compound; space group; system; method; remark; computed band-gap energy [eV]; measured
C6H4CuN4O2; P212121; -; r²SCAN+rVV10; -; 1.15; -
cadmium phosphite (CdHPO3); R-3; -; HSE06; -; 5.30; -
cesium silver bismuth bromide double perovskite; -; -; r2SCAN; -; 1.64; band gap 2.19 eV (double perovskite, earlier high-pressure experiment)
Gd4N2Se3; C2/m; -; HSE06; -; 2.18; -
NiInTiS3; P21/m; -; HSE06; -; 0.16; -
Cs2TiSe4; C2/m; -; HSE06; -; 2.50; -
YAuO2; P63/mmc; -; HSE06; -; 3.65; -
Er(IO3)3; P21/c; -; r2SCAN; 4f levels left out; 4.14; -
titanyl bromide (TiOBr2); Imm2; -; HSE06+D3; -; 2.69; -
CdGa4Sb4Se; Imm2; -; HSE06; -; 0.56; -
C34H44; P-1; under an applied pressure of 1.5 GPa; r²SCAN+D4; -; 1.58; -
HfO2; Pca21; -; GW (G0W0@r²SCAN); -; 6.52; HfO2 (phase not stated): band gap 5.6 eV
BiP2O6; Ccce; -; HSE06; -; 3.93; -
NaClO4; Pnma; -; HSE06; -; 7.66; -
ZnSi(As1−xPx)2 (x = 0.8905); I-42d; random solid solution; HSE06; -; 1.92; -
AgCuHgGeTe4; I-4; -; HSE06; without spin-orbit coupling; 0.23; -
ScInC; R-3m; in the unit cell of ScInO; r2SCAN; -; 0.00; -
AgCdRhCl6; P-31c; -; HSE06; -; 2.93; -
zirconium trisulfide (ZrS3); P21/m; -1.5% strain applied along the [010] axis; LDA; -; 0.65; unstrained ZrS3 (monoclinic, P21/m): optical gap 2.17 eV (single crystal, optical transmission)
Nd2CdO2Se2; P42/nmc; -; HSE06; 4f levels left out; 3.02; -
Zn2SO; Pm; -; DSH; -; 2.80; ZnO0.5S0.5 (alloy): band gap 2.6 eV (films by pulsed laser deposition and ALD)
HgZn4Ga16Ge3As24; P2; -; r2SCAN; -; 0.00; -
Sc6O2N; R-3; -; HSE06; -; 0.00; -
ordered TaSi0.5Ge1.5; C2; -; r2SCAN; -; 0.00; TaSi0.5Ge1.5 (alloy): band gap 0 eV (metallic, no gap)
Rb2AuI; R-3m; -; HSE06; -; 3.50; -
cadmium aluminate (CdAl2O4); Imma; biaxial ε_∥ = +3%, (001) plane; HSE06; -; 3.54; -
C9H14N2O7; P21; -; HSE06; -; 4.75; -
titanium oxybromide (TiOBr); Pmmn; -; optB88-vdW; -; 0.00; band gap 2.0 eV (single crystal, transmittance edge)
Po3Bi2; -; two-dimensional (2D) nanosheet, 180°-twisted bilayer with Po directly above non-interfacial Po; HSE06+D3; -; 0.44; -
Na2CaPuSe4; P2/m; -; HSE06; -; 1.42; -
Hg2PBr; Pmma; -; r²SCAN+rVV10; -; 1.37; -
Rb2BaSnTe4; P212121; -; HSE06; -; 1.98; -